According to r2SCAN shifted to the HSE06 gap, Na2MgSn (space group P63/mmc) has a calculated onset above band gap of 0.42 eV, an onset of direct absorption at 10 per μm of 1.42 eV, a direct absorption at 589 nm of 51 per μm and an efficiency of an ideal solar cell 0.5 μm thick by direct absorption of 3.1 %. According to r2SCAN+rVV10, CaCl12Cs4Sn3 (space group Im-3m) has an electron effective mass of 0.38 electron masses. According to HSE06, Fe on Al's site in amorphous HfAl2O5 (remark: this method missed its lab check; a learned potential made the glass) has a standard deviation over sites of the vertical level above valence band (charge +1 to 0) of 0.28 eV, a standard deviation over sites of the vertical level above valence band (charge 0 to -1) of 0.13 eV, a standard deviation over sites of the vertical level above valence band (charge -1 to 0) of 0.30 eV and a standard deviation over sites of the vertical level above valence band (charge -2 to -1) of 0.39 eV. At the HSE06 level, a N_i-N_i pair in 4H-CSi (remark: shallow levels aren't counted) shows a lowest stable charge of -2 e. At the r2SCAN+rVV10 level, Cs2MnSnTe4 (space group Fddd) shows a hole mass (along b) of 1.9 m_e, a hole mass (along a) of 5.1 m_e and a hole mass (along c) of 5.1 m_e. At the rev-vdW-DF2 level, sudovikovite (PtSe2) shows a volume of 20.6 Å³ per atom. Experiment gives it a volume of 20.18 Å³/atom (diffraction). According to r2SCAN+rVV10, AcBN2 (space group P-1) has a magnetic moment of 0.00 μB per atom. At the r2SCAN+U level, SrBiCoRuO6 (space group Pc) shows an energy above hull of 10 meV/atom, a density of 7.40 g/cm³ and a formation energy with spin-orbit coupling of -1.700 eV/atom. According to r2SCAN, Cu3ScY2 (space group P4/mmm) has a plasma frequency of 4.97 eV, a rms Fermi velocity of 5.69 ×10⁵ m/s, a resistivity times mean free path of 11.7 ×10⁻¹⁶ Ω m², a lowest plasma frequency of 4.45 eV, a highest plasma frequency of 5.21 eV and a resistivity times mean free path along best axis of 10.4 ×10⁻¹⁶ Ω m². According to r2SCAN+rVV10 shifted to the HSE06 gap, F10OReSb (space group Cmmm) has a refractive index at 589 nm (along a) of 1.64, a refractive index at 589 nm (along b) of 1.58 and a refractive index at 589 nm (along c) of 1.59. According to r2SCAN, AgF6GaSr (space group P-31c) has a field gradient Vzz (Ag) of 6.00 ×10²¹ V/m², a field gradient's asymmetry (Ag) of 0.00, a field gradient Vzz (Sr) of 7.93 ×10²¹ V/m², a field gradient's asymmetry (Sr) of 0.00, a quadrupole coupling size (Sr) of 58.5 MHz and a highest NQR line (Sr) of 9.75 MHz. At the r2SCAN+rVV10 with HSE06 band edges level, a tetragonal NbAs(101)/cubic GaSb(110) stack (remark: this method failed a lab check: a barrier's change between two metals on one substrate) shows an electron barrier of 0.197 eV and a hole barrier of 0.418 eV.